Calculated properties

## Pb2FeTaO6 (#123)
r2SCAN results
remark: not the ground state
density of states within about 0.2 eV of the Fermi energy: 0.113 states/eV per atom
spin polarisation near the Fermi level: -64.25 %
maximum local spin moment: 4.078 μB
experiment: Pb2FeTaO6 (alloy, R3m): ordered moment = 3.08 μB (for Fe, 10 K, neutron powder diffraction)

## Ni2Sc3B2N3 (#139)
r2SCAN results
interband imaginary permittivity ε″ at 3 eV: 9.3
interband imaginary permittivity ε″ at 5 eV: 6.0

## corundum-type In2O3 (R-3c)
a model fitted to full electron-phonon transport (PBEsol, on bands fitted to HSE06's) results
highest direction-averaged hole power factor (PF), modeled by a fit to full matrix elements: 16 μW/(cm K²)

## IrBr3Cl (#9)
HSE06 results
calculated direct gap Eg^dir: 0.75 eV

## La8Ga2Al (C2/m)
r2SCAN results
ħω_p: 2.27 eV
rms Fermi velocity ⟨v_F²⟩^(1/2): 2.86 ×10⁵ m/s
λ × ρ0: 29.4 ×10⁻¹⁶ Ω m²
minimum plasma energy ħω_p: 1.84 eV
maximum plasma energy ħω_p: 2.62 eV
electrical resistivity times electron mean free path (ρ·λ) for transport along the best axis: 22.9 ×10⁻¹⁶ Ω m²

## NbCoIrZn (#216)
r2SCAN results
Néel temperature: 447 K
TMF: 593 K
bandwidth of spin-wave excitations: 429 meV
spin-wave velocity vsw (maximum): 84 km/s

## Zn3MnO4 (#47)
r2SCAN results
shear modulus (VRH average): 68.40 GPa
E_VRH: 182.7 GPa
max. Γ phonon freq. (computed cell): 510.5 cm^-1
maximum local spin moment: 4.332 μB
Poisson's ratio (Voigt–Reuss–Hill average): 0.335
polycrystalline longitudinal sound velocity: 6.499 km/s

## VMoN (#129)
SevenNet-0 (machine-learned potential) results
wavenumber of the lowest-lying optical phonon at the Brillouin zone centre (negative if imaginary): 67.34 cm^-1

## skutterudite SrPt4Ge12
r2SCAN results
DOS at EF with SOC: 0.48 per eV per atom

## FePtInO6 (P42nm)
r²SCAN+U results
ΔEf: -1.13 eV per atom

## UHSBr (#160)
r²SCAN+rVV10 results
electron effective mass: 6.10 m_0

## CuZnS2 (R3m)
r2SCAN results
fraction of daylight transmitted by a 10-nm-thick film: 93 %
spectral width of the hyperbolic regime: 0.00 eV
mean imaginary part of the interband dielectric function from 800 to 2500 nm: 9.5

## YbNi2Zn3 (#191)
r2SCAN results
EFG Vzz (Ni): 2.74 ×10²¹ V/m²
η of the EFG at Ni: 0.00
absolute value of eQV_zz/h at the nickel nucleus: 10.7 MHz
Ni NQR frequency ν_NQR (highest line): 5.37 MHz
EFG Vzz (Zn): 6.49 ×10²¹ V/m²
η of the EFG at Zn: 0.55

## K3TlIn2Cl6 (#12)
r²SCAN+rVV10 results
distance to the convex hull: 64 meV atom⁻¹
cohesion energy: 3.16 eV per atom
mass per unit volume: 3.39 g/cc
ΔEf with SOC: -1.623 eV per atom

## TlBa2BiS5 (Cmc21)
r²SCAN+rVV10 shifted to the HSE06 gap results
long-wavelength refractive index: 2.68
high-frequency relative permittivity: 7.18
refractive index at a wavelength of 589 nm: 3.02
long-wavelength birefringence: 0.189
birefringence at a wavelength of 589 nm: 0.375
threshold energy for direct absorption of 1 per micrometer: 1.79 eV

## monoclinic ZrO2 (P21/c), Hf on Zr's site next to La on Zr's site
PBE0 results
remark: the host may rearrange around Hf_Zr–La_Zr(+1); the host may rearrange around La_Zr(+1)
binding energy (positive = bound) for Hf_Zr⁰ + La_Zr⁺¹ → (Hf_Zr–La_Zr)⁺¹: 0.02 eV